First-principles data

Within r²SCAN, AgScTe₂O₈ in Cmmm, no. 65 is found to have a constant-volume heat capacity (Cv, 50 K) of 40 J/(mol K), a constant-volume heat capacity (Cv, 100 K) of 97 J/(mol K), a constant-volume heat capacity (Cv, 200 K) of 185 J/(mol K), a constant-volume heat capacity (Cv, 298 K) of 232 J/(mol K), a constant-volume heat capacity (Cv, 600 K) of 278 J/(mol K) and a constant-volume heat capacity (Cv, 1000 K) of 292 J/(mol K). As₂₈S₅₁Se₂₁ glass was studied in r²SCAN+rVV10 (remark: a learned potential made the glass), where its lattice vibrational entropy at 300 K equals 4.37 k_B per atom and its zero point energy E_ZP equals 35.1 meV/atom. In experiments on CaPd2P2 (I4/mmm), the Sommerfeld coefficient is 6.2 mJ/(mol K²) (by low-temperature heat capacity, on a single crystal). CaPd₂P₂ in P4/mmm, no. 123 was studied in r²SCAN, where its E_hull equals 39 meV/atom, its cohesive energy equals 4.30 eV atom⁻¹, its N(E_F) equals 0.32 per eV per atom, its bare electronic specific heat coefficient γ equals 3.75 mJ/(mol K²) and its mass density equals 6.20 g/cm³. non-crystalline Mo₅₉Ta₄₁ was studied in r²SCAN (remark: a learned potential made the glass), where its lattice vibrational entropy at 300 K equals 4.38 k_B per atom and its zero point energy E_ZP equals 27.6 meV/atom. Co₅CuAl₄ in P4/mmm, no. 123 (constrained to the Ir₅CuAl₄ lattice) was studied in PBEsol+DMFT, where its Sommerfeld coefficient γ equals 28.26 mJ/(mol K²). Within r²SCAN+rVV10, Ba₂Zn₂Bi₂O in P6₃/mmc, no. 194 is found to have a S_vib(50 K) of 50.4 J/(mol K), a S_vib(100 K) of 125.3 J/(mol K), a S_vib(200 K) of 226.8 J/(mol K), a S_vib(298 K) of 291.2 J/(mol K), a S_vib(600 K) of 410.2 J/(mol K) and a S_vib(1000 K) of 499.1 J/(mol K). Sc₃As₂S in Immm, no. 71 was studied in r²SCAN, where its S_vib(50 K) equals 9.0 J/(mol K), its S_vib(100 K) equals 44.4 J/(mol K), its S_vib(200 K) equals 117.6 J/(mol K), its S_vib(298 K) equals 170.4 J/(mol K), its S_vib(600 K) equals 270.6 J/(mol K) and its S_vib(1000 K) equals 345.6 J/(mol K). Within PBEsol+DMFT, CoTi2S4 in C2/m is found to have a Sommerfeld coefficient γ of 25.557 mJ/(mol K²). Within r²SCAN, ZrCrZn₁₁ in C2/m, no. 12 is found to have an E_hull of 57 meV/atom, a cohesive energy of 2.06 eV atom⁻¹, a N(E_F) of 0.26 per eV per atom, a bare electronic specific heat coefficient γ of 7.8 mJ/(mol K²) and a mass density of 7.44 g/cm³. C14 MoBe₂ was studied in r²SCAN, where its constant-volume heat capacity (Cv, 50 K) equals 3.0 J/(mol K), its constant-volume heat capacity (Cv, 100 K) equals 14.7 J/(mol K), its constant-volume heat capacity (Cv, 200 K) equals 38.4 J/(mol K), its constant-volume heat capacity (Cv, 298 K) equals 53.1 J/(mol K), its constant-volume heat capacity (Cv, 600 K) equals 68.1 J/(mol K) and its constant-volume heat capacity (Cv, 1000 K) equals 72.3 J/(mol K). Within PBEsol+DMFT, PdAu₃ in I4/mmm, no. 139 is found to have a Sommerfeld coefficient γ of 2.728 mJ/(mol K²). Within r²SCAN, indium vanadate (InVO4) in Cmcm, no. 63 is found to have a constant-volume heat capacity (Cv, 50 K) of 17.4 J/(mol K), a constant-volume heat capacity (Cv, 100 K) of 46.8 J/(mol K), a constant-volume heat capacity (Cv, 200 K) of 88.2 J/(mol K), a constant-volume heat capacity (Cv, 298 K) of 109.8 J/(mol K), a constant-volume heat capacity (Cv, 600 K) of 135.6 J/(mol K) and a constant-volume heat capacity (Cv, 1000 K) of 144.0 J/(mol K). The (100) surface of YNiP2 in I-4m2 (5.7 Å film) was studied in PBEsol+DMFT, where its Sommerfeld coefficient γ equals 8.692 mJ/(mol K²). Within r²SCAN, Y₂PdPt₄Al₃ in P-4m2, no. 115 is found to have an E_hull of 96 meV/atom, a cohesive energy of 5.70 eV atom⁻¹, a N(E_F) of 0.37 per eV per atom, a bare electronic specific heat coefficient γ of 8.6 mJ/(mol K²), a mass density of 10.42 g/cm³ and a formation energy per atom including spin-orbit coupling of -1.098 eV atom⁻¹. TmCoSn in Pnma, no. 62 was studied in r²SCAN, where its E_hull equals 14 meV/atom, its N(E_F) equals 0.54 per eV per atom, its bare electronic specific heat coefficient γ equals 3.84 mJ/(mol K²), its mass density equals 9.51 g/cm³, its total magnetic moment without the 4f contribution equals 0.00 μB per formula unit and its formation energy per atom including spin-orbit coupling equals -0.496 eV atom⁻¹. Within r²SCAN, CaMnPdAs₂ in I-4m2, no. 119 is found to have an E_hull of 88 meV/atom, a cohesive energy of 3.81 eV atom⁻¹, a N(E_F) of 0.45 per eV per atom, a bare electronic specific heat coefficient γ of 5.30 mJ/(mol K²) and a mass density of 6.06 g/cm³. Fe4TiSi3 in P4/mmm (-2% biaxial strain in the (001) plane) was studied in PBEsol+DMFT, where its Sommerfeld coefficient γ equals 5.408 mJ/(mol K²). Li₄Sr₃Ge₂N₆ in C2/m, no. 12 was studied in r²SCAN, where its constant-volume heat capacity (Cv, 50 K) equals 48 J/(mol K), its constant-volume heat capacity (Cv, 100 K) equals 120 J/(mol K), its constant-volume heat capacity (Cv, 200 K) equals 230 J/(mol K), its constant-volume heat capacity (Cv, 298 K) equals 288 J/(mol K), its constant-volume heat capacity (Cv, 600 K) equals 348 J/(mol K) and its constant-volume heat capacity (Cv, 1000 K) equals 364 J/(mol K). Ba2BiMgSe5 in Cmc21 was studied in r²SCAN+rVV10, where its E_hull equals 91 meV/atom, its cohesive energy equals 3.94 eV atom⁻¹, its N(E_F) equals 0.59 per eV per atom, its bare electronic specific heat coefficient γ equals 12.51 mJ/(mol K²), its mass density equals 5.62 g/cm³ and its formation energy per atom including spin-orbit coupling equals -1.426 eV atom⁻¹. Y7RuBr12 in R-3 was studied in r²SCAN+rVV10, where its E_hull equals 13 meV/atom, its cohesive energy equals 4.54 eV atom⁻¹, its N(E_F) equals 0.24 per eV per atom, its bare electronic specific heat coefficient γ equals 11.2 mJ/(mol K²) and its mass density equals 4.59 g/cm³. Within r²SCAN, quasi-harmonic to first order, at constant pressure, with the electrons' part, if any, Nd₃PS₃ in R3c, no. 161 is found to have a C_p(300 K) from r2SCAN of 166.6 J/(mol K). Within r²SCAN, InGeNbO₆ in P4₂nm, no. 102 is found to have a S_vib(50 K) of 7.2 J/(mol K), a S_vib(100 K) of 32.4 J/(mol K), a S_vib(200 K) of 96.3 J/(mol K), a S_vib(298 K) of 155.7 J/(mol K), a S_vib(600 K) of 287.1 J/(mol K) and a S_vib(1000 K) of 396.0 J/(mol K). Within r²SCAN, harmonic, Tm2AlTe in Cmcm is found to have a ratio of upper to lower edge energy of the lowest-energy phonon gap with the r2SCAN meta-GGA (taken as 1 if gapless) of 1.08, a r2SCAN ZPE of 25.4 meV/atom and a vibrational contribution to the entropy at 298 K using the r²SCAN functional of 158.8 J/(mol K). Within r²SCAN, Ba2Mg2Pd in C2/c is found to have an E_hull of 87 meV/atom, a cohesive energy of 2.58 eV atom⁻¹, a N(E_F) of 0.70 per eV per atom, a bare electronic specific heat coefficient γ of 8.25 mJ/(mol K²) and a mass density of 4.29 g/cm³.